Calculated properties

[r2SCAN] Ba0.875Sr0.125Cu2O2 (space group I41/amd), random alloy: volume = 16 Å³/atom
[r2SCAN] HfTi5Ga6 (space group Immm): plasma frequency = 4.84 eV, root-mean-square Fermi velocity = 4.89 ×10⁵ m/s, figure of merit ρ_0λ = 10.7 ×10⁻¹⁶ Ω m², ħω_p,min = 4.38 eV, ω_p,max = 5.07 eV, ρλ along the most favorable axis = 9.77 ×10⁻¹⁶ Ω m²
[r²SCAN+rVV10] MoTe3O12 (space group #2): elastic shear modulus = 113 GPa, Young modulus = 249 GPa
[r²SCAN+U] Fr2AgFeF6 (space group #225): convex hull distance ΔE_hull = 0.0 meV/atom, ρ = 6.71 g/cm^3, formation energy per atom including spin-orbit coupling = -2.546 eV per atom
[HSE06, of the electrons alone, at long wavelengths] barium yttrium oxide (space group #62): birefringence = 0.026, n = 1.952
[r2SCAN] Pd8Se (space group #139) (remark: has imaginary modes; without LO-TO splitting): highest optical phonon frequency at Γ = 189 cm-1
[Boltzmann equation in r²SCAN] CsS3 (space group #2): r2SCAN average phonon linewidth-to-frequency ratio at 300 K = 8.5 %
[r²SCAN+rVV10 shifted to the HSE06 gap] C13H28N2O13 (space group #1): refractive index extrapolated to infinite wavelength = 1.58, optical dielectric constant = 2.49, n at 589 nm = 1.59, long-wavelength birefringence = 0.053, Δn(589 nm) = 0.055, Abbe number = 72
[r2SCAN] Sr2Ni2Ir (space group Immm): total spin moment (SOC included) = 0.22 μB per formula unit
[HSE03] Ta4Nb3V (space group P4/mmm): near-Fermi-level density of states (DOS, window half-width ≈ 0.4 eV) = 1.243 states/eV per atom
[TM] Cd8S6SeTe (space group #160) (remark: doubtful: it includes the strain energy of another functional's geometry): formation energy per atom = -0.5 eV per atom
[LAK] tantalum diboride (space group #141): volume = 9 Å³/atom; vs observed: TaB2 (P6/mmm): volume 8.98 Å³/atom (diffraction)
[r2SCAN] Co5Al4Ge (space group #123): incompressibility = 183 GPa
[r²SCAN with spin–orbit coupling] YBr2F (space group #194): spin-orbit-induced spin splitting in the valence band = 0.00 meV, α (VB spin splitting) = 0.00 eV Å, conduction-electron spin splitting = 0.00 meV, spin-splitting parameter α of the conduction band = 0.00 eV Å
[RPA+ on HSE06's orbitals] monoclinic zirconia, interstitial gallium diffusion, q=+1 (remark: this method missed its lab check): ΔE_m ([1 0 1] direction) = 2.73 eV
[r²SCAN with spin–orbit coupling] AgPd2O3 (space group #164): spin-orbit-induced spin splitting in the valence band = 0.00 meV, α (VB spin splitting) = 0.00 eV Å, conduction-electron spin splitting = 0.00 meV, spin-splitting parameter α of the conduction band = 0.00 eV Å
[r2SCAN] silicon-III: total solar absorptance of an opaque surface = 55 %, light transmittance τ_v of a 10 nm layer = 25 %, mean interband ε″ (800–2500 nm) = 2.1
[r²SCAN+U] Sr3La2Co4FeO15 (space group P1): plasma frequency = 1.32 eV, root-mean-square Fermi velocity = 3.23 ×10⁵ m/s, figure of merit ρ_0λ = 99.3 ×10⁻¹⁶ Ω m², ħω_p,min = 1.13 eV, ω_p,max = 1.49 eV, ρλ along the most favorable axis = 76.8 ×10⁻¹⁶ Ω m²
[r²SCAN+rVV10] La10Si8O3(10-10)/Au(100) junction, lattice match 2: interfacial work of separation = 2.73 J m⁻², smallest cross-interface atomic separation = 2.44 Å, contact potential difference V_CPD = -2.12 eV
[r2SCAN] Y8Mg2In (space group #12): incompressibility = 44 GPa
[HSE06] RuN2 (space group Pnnm), +4.5% uniaxial strain along [001]: computed band gap E_g = 0.0 eV
[HSE06] Fr2PdBr5 (space group #123): largest magnitude of the magnetisation integrated over one Pd-centred atomic sphere = 0.38 μB
[r2SCAN] Ta2Nb5Mo4 (space group #12): elastic constant C11 = 344 GPa, elastic constant C12 = 147 GPa, elastic constant C13 = 152 GPa, elastic constant C22 = 356 GPa, elastic constant C23 = 143 GPa, elastic constant C33 = 334 GPa
[HSE06] BaCdP2O7 (space group P-1): computed smallest direct band-gap energy E_g,dir = 5.79 eV, computed band-gap energy (incl. SOC) = 5.71 eV
[r2SCAN] V6SnSb (space group #38): total spin moment (SOC included) = 0.25 μB per formula unit
[PBE0] InGa2Al2Sb5 (space group #160): computed lowest direct band-gap energy E_dir = 1.375 eV
[r²SCAN with HSE06 band edges] NdOCl (space group P4/nmm), interstitial Nd, in the growth that favours it most: E_f(q = +3, E_F = E_VBM) = -5.69 eV, E_f(q = +2, E_F = E_VBM) = -2.09 eV, E_f(q = +1, E_F = E_VBM) = 1.75 eV, E_f(q = 0, E_F = E_VBM) = 6.63 eV, E_f(q = -1, E_F = E_VBM) = 11.95 eV, E_f(q = -2, E_F = E_VBM) = 17.62 eV
[HSE06] vanadium pentoxide (100) surface (space group #62), terminated by O over VO2, from the bulk band edges: surface electron affinity χ = 5.6 eV; vs observed: V2O5 (Pmmn): surface electron affinity 6.46 eV
[r2SCAN] Ca5Pd2Ag (space group #140): volume = 27 Å³/atom
[r²SCAN with spin–orbit coupling] BiRe2O6 (space group #15) (remark: The undoped crystal's own electrons and holes change the coefficient by 10 μV/K or more up to 10²¹ per cm³ at 300 K, up to 10²¹ at 600 K and up to 10²¹ at 900 K, and the second set's often at heavier doping and lower temperature too. Those values, of which some even have their sign reversed, hang on the overlap, and on giving electrons and holes the same relaxation time. r2SCAN can close a real gap. HSE06 gives these bands no gap): S_undoped(300 K) with DOS scattering = 4 μV K⁻¹, S_undoped(600 K) with DOS scattering = 15 μV K⁻¹, S_undoped(900 K) with DOS scattering = 29 μV K⁻¹
[r2SCAN] Co4AlGe (space group Pmc21): EFG tensor eigenvalue V_zz for Al = 1.13 ×10²¹ V/m², asymmetry parameter of the electric field gradient at Al = 0.80, modulus of the aluminum nuclear quadrupole coupling e²Qq/h = 4.02 MHz, frequency of the uppermost Al NQR line = 1.10 MHz, EFG tensor eigenvalue V_zz for Ge = 4.94 ×10²¹ V/m², asymmetry parameter of the electric field gradient at Ge = 0.32
[r2SCAN] L10 NiCu, at 600 K (remark: metallic, and in good metals electrons carry most of the heat; the lattice part leaves out scattering by electrons, so may be too high): a-axis phonon thermal conductivity κ_ph = 9.5 W m⁻¹ K⁻¹, κ_lat (b axis) = 9.5 W m⁻¹ K⁻¹, lattice thermal conductivity along the c axis = 11 W m⁻¹ K⁻¹